First-principles data

uranyl metavanadate (C2/m, monoclinic)
functional: r²SCAN+rVV10
remark: without LO-TO splitting
highest Γ-point phonon frequency: 1067 cm-1

Pb2MgTeO6 (Fm-3m, cubic)
functional: r²SCAN
remark: without LO-TO splitting
highest Γ-point phonon frequency: 769 cm-1
lab value: highest zone-centre phonon = 761 cm⁻¹ (powder, Raman)